DFT results

[MACE-MPA-0+D3(BJ) (machine-learned potential)] antimonselite (antimony selenide) (remark: without LO-TO splitting): highest optical phonon frequency at Γ = 203 1/cm [measured: highest zone-centre phonon 213.3 cm⁻¹ (orthorhombic Pbnm, single crystal, Raman spectroscopy)]